When Lu₆P₂SbAs₃ [Cm, monoclinic] is calculated with r²SCAN, the density is 8.765 g/cm³, the mean distance to the nearest neighbour is 2.807 Å, the lattice constant a is 20.95 Å, the lattice constant b is 4.009 Å, the lattice constant c is 6.972 Å and the β of the conventional cell is 109.4 °.
We ran r²SCAN with HSE06 band edges on PtIn2 on GaN(000-1) (remark: this method failed its lab check) and found that its electron barrier is 1.74 eV and its hole barrier is 1.41 eV.
When Pd2MoO4 [C2/c] (spin-orbit: if heavy) is calculated with r²SCAN, the phonon-limited resistivity at 300 K along the best direction in r2SCAN, with any correction for spin-orbit coupling is 8.75 μΩ cm, the ratio of the highest to the lowest resistivity by direction in r2SCAN, with any correction for spin-orbit coupling is 41.87, the phonon-limited resistivity at 77 K by Ziman's formula in r2SCAN, with any correction for spin-orbit coupling is 2.13 μΩ cm, the rise of the phonon-limited resistivity with temperature at 300 K in r2SCAN, with any correction for spin-orbit coupling is 0.395 % per K, the Drude lifetime of the electrons at 300 K is 34.8 fs and the plasma energy in r2SCAN is 3.18 eV.
When Sc6PtCu5 [Cmmm] is calculated with r²SCAN, the calculated band gap with spin-orbit coupling is 0.00 eV.
When Ag₂BiSbSe₄ [Imma, orthorhombic] is calculated with r²SCAN shifted to the HSE06 gap, the refractive index at long wavelengths is 4.41, the electronic permittivity is 19.5, the refractive index at 589 nm is 6.03, the birefringence at long wavelengths is 0.080, the birefringence at 589 nm is 0.246 and the onset of direct absorption at 1 per μm is 1.50 eV.
As measured, HfPdSn (F-43m) has a volume of 20.83 Å³/atom (diffraction). When half-Heusler HfPdSn is calculated with PET-MAD-S 1.6 (machine-learned potential), the volume is 21.0 Å³ per atom.
We ran rev-vdW-DF2 on In₂Al₂P₃As [Pmm2, orthorhombic] and found that its calculated band gap is 1.09 eV.
When a-Zr$_{0.77}$Al$_{0.12}$Ti$_{0.11}$O$_{1.94}$ is calculated with r²SCAN+rVV10 (remark: a learned potential made the glass), the density is 5.06 g/cm³.
We ran Hartree-Fock on Cs₄Pd₂Te₃Se [C2/m, monoclinic] (Cm order with 0% unlike pairs) (remark: doubtful: it includes the strain energy of another functional's geometry) and found that its energy relative to the Pm order is 3.529 meV/atom.
When Va_As in CoAs₂ (cobalt diarsenide) [P2₁/c, monoclinic] (site 4e at 0.16 0.13 0.83) is calculated with r²SCAN with HSE06 band edges (remark: further charges may be stable), the transition level above valence band (0/-1) is 0.01 eV and the transition level below conduction band (0/-1) is 0.27 eV.
We ran r²SCAN+rVV10 on C16H17NO5S [P-1] and found that its electron mass (at 10° from b) is 20 m_e.
We ran r²SCAN on La₄PtSn₈ [Pmm2, orthorhombic] and found that its electrons per atom (filled shells, La 5d) is 2.2, its band centre from the Fermi level (filled shells, La 5d) is -1.95 eV, its electrons per atom (filled shells, La 4f) is 0.1, its band centre from the Fermi level (filled shells, La 4f) is -1.34 eV, its electrons per atom (filled shells, Pt 5d) is 9.0 and its band centre from the Fermi level (filled shells, Pt 5d) is -3.65 eV.
We ran a hydrogen-like model (on r²SCAN+rVV10's band mass) on As_Si in orthorhombic inverse perovskite Sr₃SiO (remark: a hydrogen-like estimate) and found that its defect's donor level by HSE06, below the conduction-band bottom is 0.00 eV and its defect's deepest level by HSE06, from the nearer band edge is 0.00 eV.
When Sr₄CaF₁₀ [I4/m, tetragonal] (at 300 K) is calculated with r²SCAN, the cubic forces at classical thermal displacements percent of harmonic is 21, the four phonon percent of heat carrying phonons scattering is 7 and the tunnelling percent of conductivity is 11.
When a Co₂MnAl (111)/Y₂SiO₅ (101̄) stack is calculated with r²SCAN+rVV10 (remark: this method failed a lab check: work of separation), the work of separation is 1.45 J/m².
We ran HSE06 with spin–orbit coupling on hole transport in layered perovskite La₂Ag₂Ti₃O₁₀ and found that its Seebeck coefficient at 300 K (doping 1e+18 per cm³) is 826 μV/K, its Seebeck coefficient at 300 K (doping 1e+19 per cm³) is 628 μV/K, its Seebeck coefficient at 300 K (doping 1e+20 per cm³) is 430 μV/K and its Seebeck coefficient at 300 K (doping 1e+21 per cm³) is 235 μV/K.
We ran r²SCAN+U on LaCr₃Ti₄O₁₂ [Im3̄, cubic] and found that its interband ε2 (3 eV) is 0.91 and its interband ε2 (5 eV) is 6.8.
When Nb₄Pd [C2/m, monoclinic] is calculated with r²SCAN, the permittivity at 633 nm (ε1) is -13 and the permittivity at 633 nm (ε2) is 31.
When hole transport in vacancy-ordered double perovskite cesium hexaiodotellurate is calculated with r²SCAN with spin–orbit coupling (remark: The undoped crystal's own electrons and holes change the coefficient by 10 μV/K or more up to 10¹⁸ per cm³ at 900 K, and the second set's often at heavier doping and lower temperature too. Those values hang on the gap, and on giving electrons and holes the same relaxation time. r2SCAN usually makes a gap too narrow. HSE06 gives these bands a gap of 1.58 eV), the Seebeck coefficient at 300 K (doping 1e+18 per cm³) is 658 μV/K, the Seebeck coefficient at 300 K (doping 1e+19 per cm³) is 460 μV/K, the Seebeck coefficient at 300 K (doping 1e+20 per cm³) is 266 μV/K and the Seebeck coefficient at 300 K (doping 1e+21 per cm³) is 98 μV/K.
When Nb₃Mn₈Si [P3m1, trigonal] is calculated with r²SCAN, the states at the Fermi level is 0.75 per eV per atom.
When NbFeRh₆ [P4/mmm, tetragonal] is calculated with r²SCAN, the formation energy is -0.34 eV per atom.
When MgBeB₁₄ [Imma, orthorhombic] is calculated with r²SCAN shifted to the HSE06 gap, the refractive index at long wavelengths is 2.97, the electronic permittivity is 8.81, the refractive index at 589 nm is 3.18, the birefringence at long wavelengths is 0.054, the birefringence at 589 nm is 0.077 and the onset of direct absorption at 1 per μm is 2.51 eV.
When Na2Mg2AsP [P4mm] is calculated with r²SCAN, the calculated least direct gap is 1.96 eV.
When Ca₂₄FeRu₅O₃₆ [P3̄, trigonal] is calculated with r²SCAN, the density is 4.16 g/cm³, the energy above competing phases is 26 meV/atom, the cohesive energy is 5.55 eV/atom and the states at Fermi level is 0.11 per eV per atom.
We ran r²SCAN on Ta₂RhB₂ [P4/mbm, tetragonal] and found that its interband ε2 (3 eV) is 20 and its interband ε2 (5 eV) is 13.
We ran r²SCAN on Ba₂LaIr [R3m, rhombohedral] and found that its resistivity times mean free path along worst axis is 55.1 ×10⁻¹⁶ Ω m² and its spin polarisation of current is 17 %.
When Zr₂TiPd₃ [Cmmm, orthorhombic] is calculated with r²SCAN, the site moments (Zr) is 0.31 μB and the site moments (Ti) is 0.16 μB.
When Y₃BCl₃ [I4₁32, cubic] is calculated with r²SCAN, the density is 3.96 g/cm³, the energy above competing phases is -50 meV/atom, the cohesive energy is 4.99 eV/atom and the states at Fermi level is 0.31 per eV per atom.
When Sm3BeCrS7 [P63] is calculated with r²SCAN, the rms displacement along one axis at 0 K (Sm) is 0.036 Å, the rms displacement along one axis at 0 K (Be) is 0.069 Å, the rms displacement along one axis at 0 K (Cr) is 0.041 Å and the rms displacement along one axis at 0 K (S) is 0.050 Å.
When BaCuScS3 [Cmcm] is calculated with r²SCAN, the mean longitudinal polar phonon is 35 meV.
When SrCa₂Rh₆P₆ [Immm, orthorhombic] is calculated with r²SCAN, the absorption of a small sphere in water (400 to 700 nm) is 20 μm²/μm³ and the absorption of a small sphere in water (700 to 1350 nm) is 7.2 μm²/μm³.
When a TaS₂ (0001)/GeSe (100) stack is calculated with r²SCAN+rVV10, the shortest distance across is 3.20 Å and the interface dipole is 1.21 eV.